Computed values

compound	symmetry	measured	functional	remark	volume per atom [Å3/atom]
Ba4Pt2Cl	R-3m	-	r2SCAN+rVV10	-	37.9
Ni3AsSe	Pmc21	-	r2SCAN meta-GGA	-	14.8
SrPt4Ga2	P4_2/mnm	-	r2SCAN meta-GGA	-	17.7
Pt3Ag	P4/mmm	Pt3Ag (Pm-3m): volume = 14.83 Å³/atom (diffraction)	HSE06 hybrid DFT	-	15.7
Nb2MoRu4Ag	P4/mmm	-	MACE-MPA-0 (machine-learned potential)	doubtful: it relaxed to a cell whose proportions differ from the given one's by over 8%	15.6
beta-Mo2N	-	volume = 11.76 Å³/atom (diffraction)	GGA-PBEsol	-	11.8
Hf2Co3Al	P6_3/mmc	-	r2SCAN meta-GGA	-	13.9
C6H4N3NaO3S	P2_1/c	volume = 12.19 Å³/atom (193 K, diffraction)	r2SCAN+rVV10	-	11.7
Cs3Cu2I5	Pnma	volume = 42.57 Å³/atom (diffraction)	DFT-LDA	it relaxed far from the starting structure	37.8
BaSn2Te3	P-3m1	-	GGA-PBEsol	-	34.6
C40 VSi2	P6_422	volume = 12.82 Å³/atom (diffraction)	HSE06+D3	-	11.8
InSn	Pm-3m	-	MACE-MPA-0 (machine-learned potential)	-	27.3